DFT results

V5W4Cr [P4/mmm, no. 123] / r²SCAN / site moments (Cr) 1.58 μB
KLa5Te8 [I-4] / r2SCAN+rVV10 / energy above hull 0.0 meV/atom / cohesive energy 4.86 eV/atom / density 6.32 g/cm³ / formation energy with spin-orbit coupling -1.842 eV/atom
orthorhombic SiAs2 [Pbam], at 600 K / r2SCAN+rVV10 / median free path (heat carriers) 39 nm / median speed (heat carriers) 2.1 km/s / median lifetime (heat carriers) 16 ps
LaAlS3 [P2_1/c, no. 14] / r²SCAN / hole mass (at 5° from [101]) 1.0 m_e / hole mass (along [10−1]) 3.0 m_e / hole mass (along b) 4.9 m_e
BaSnS3 [Pnma], interstitial S / r2SCAN+rVV10 with HSE06 band edges / zero phonon line (hole capture at charge 0) 0.88 eV / relaxation energy (hole capture at charge 0) 0.61 eV
MnBr2 [P-3m1, no. 164] / r2SCAN+U+rVV10 / nearest neighbours (Mn–Br) 2.70 Å
Ag2HgGeSe3S [Cm], electrons / HSE06+SOC / highest power factor over relaxation time (with a coefficient of at least 100 microvolt per K, 900 K) 7.2 ×10¹⁰ W/(m K² s)
Ti4WAl3 [P4/mmm, no. 123] / r²SCAN / states at the Fermi level per eV per atom of its element (Ti 3d) 1.34 / states at the Fermi level per eV per atom of its element (W 5d) 0.31 / states at the Fermi level per eV per atom of its element (Al 3p) 0.13
BiNbO4 [I41/a], on the lattice of BiVO4 / HSE / computed smallest direct gap 4.146 eV / hole mass (harmonic mean over directions) 1.268 m_e [measured: BiNbO4 (P-1): optical gap = 3.36 eV (at an unstated temperature, by diffuse reflectance, on a polycrystal)]
CaCrO4 [I41/amd] / r²SCAN / bulk modulus 80 GPa [measured: bulk modulus = 103.7 GPa]
CdHgZn3S5 [R3m] / r²SCAN / computed band gap 1.3 eV
ScMg3Pd12 [P4/mmm] / r²SCAN / states at the Fermi level 0.86 per eV per atom
AgHg2GaS4 [I-42m], electrons / HSE06+SOC / highest power factor over relaxation time (300 K) 1.4 ×10¹⁰ W/(m K² s) / highest power factor over relaxation time (600 K) 3.9 ×10¹⁰ W/(m K² s) / highest power factor over relaxation time (900 K) 7.0 ×10¹⁰ W/(m K² s)
InAl7P2As6 [Pm, no. 6] / r²SCAN / mean electron effective mass 0.32 electron masses
Sc3IrPd2Al3 [P-62m, no. 189] / r²SCAN / elastic constant (C11) 149 GPa / elastic constant (C12) 117 GPa / elastic constant (C13) 97.7 GPa / elastic constant (C33) 183 GPa / elastic constant (C44) 44.6 GPa
KTlNpCl6 [P-31c, no. 163] / HSE / computed band gap 3.1 eV
TiVS4 [C2/m] / r2SCAN+rVV10 / plasma frequency 1.94 eV / rms Fermi velocity 3.01 ×10⁵ m/s / resistivity times mean free path 43.2 ×10⁻¹⁶ Ω m² / lowest plasma frequency 0.65 eV / highest plasma frequency 2.59 eV / resistivity times mean free path along best axis 23.5 ×10⁻¹⁶ Ω m²
Ba4CaMn2O9 [P321] / r2SCAN+U / net magnetic moment 0.0 μB per atom
Mg2VSe4F [P63/mmc] / r2SCAN+rVV10 / largest atomic moment 1.23 μB / magnetisation 0.00 T / size of the spin polarisation at Fermi level 0.00 % / lead of parallel spins over the best other order -4 meV per magnetic atom
GeF2 [P2_12_12_1, no. 19] / r2SCAN+D4 / formation energy -2.2 eV per atom [measured: formation enthalpy = -157.3 kcal/mol (single crystal, 298 K, fluorine bomb calorimetry)]
silver jarosite (AgFe3(SO4)2(OH)6) / r2SCAN+U shifted to the HSE06 gap / onset of direct absorption at 1 per μm 3.57 eV / computed onset above band gap 0.06 eV / onset of direct absorption at 10 per μm 3.68 eV / direct absorption at 589 nm 0.00 per μm / efficiency of an ideal solar cell 0.5 μm thick by direct absorption 1.0 %
PuBr4 [C2/c] / r2SCAN+rVV10 / energy above hull 44 meV/atom / cohesive energy 3.47 eV/atom / density 5.35 g/cm³ / formation energy with spin-orbit coupling -1.562 eV/atom
cotunnite HfO2 [Pnma], +1.2% biaxial strain in the (001) plane / evGW0@r2SCAN / computed band gap 5.0 eV [measured: unstrained HfO2 (phase not stated): band gap = 5.5 eV (bulk)]
SrZn2As2 [P-3m1, no. 164], at 300 K / r²SCAN / frequency below which heat is carried in 100 nm grains (50%) 62 cm-1 / frequency below which heat is carried in 100 nm grains (90%) 135 cm-1